Simulation summary

Ag3SnSe2S2 (space group C2)
functional: r2SCAN+rVV10
volume: 25 Å³ per atom

ScGaF6 (space group R-3)
functional: HSE06
volume: 15 Å³ per atom

CuAl2-type Ta2Ni
functional: mBEEF
volume: 15 Å³ per atom
experiment: volume = 15.55 Å³/atom (diffraction)

Y4BSe3 (space group Cmmm)
functional: r2SCAN+rVV10
volume: 23 Å³ per atom

Ra2EuMoO6 (space group Fm-3m)
functional: r²SCAN
volume: 16 Å³ per atom

V4AuAlC2 (space group P-6m2)
functional: r²SCAN
volume: 12 Å³ per atom

Ta2V (space group P4/nmm)
functional: PBEsol
volume: 16 Å³ per atom

Ba3SrHf4O12 (space group Im-3m), non-spin-polarized
functional: r²SCAN
volume: 14 Å³ per atom

zirconium difluoride (space group R3m)
functional: r2SCAN+D3(BJ)
volume: 14 Å³ per atom

KNaTlSb (space group F-43m)
functional: r2SCAN+rVV10
volume: 30 Å³ per atom

Mg2Y3 (space group P4/mmm), at 1.5 gigapascals
functional: r²SCAN
volume: 28 Å³ per atom

Tl3Co2F7 (space group C2)
functional: r2SCAN+U+rVV10
volume: 15 Å³ per atom